First-principles data

Calculations on rock-salt ZrN (Fm-3m) (+1.5% uniaxial strain along [110], other dimensions held) with vdW-DF-cx yield a density of states within about 0.2 eV of the Fermi level of 0.333 states/eV per atom, a mean Fermi velocity of 10.11 10⁵ m/s, a Drude plasma energy (mean over directions) of 8.770 eV and a resistivity times mean free path, ρλ (mean over directions) of 6.658 10⁻¹⁶ Ω m². In experiments on ZrN (Fm-3m), the plasma energy is 7.35 eV (film, 295 K, Drude-Lorentz fit to published optical spectra). Calculations on a sheet of antimony(III) bromide (SbBr3) (C2/m) (1-layer-thick film) with vdW-DF yield a cleavage energy of 0.2 J/m2.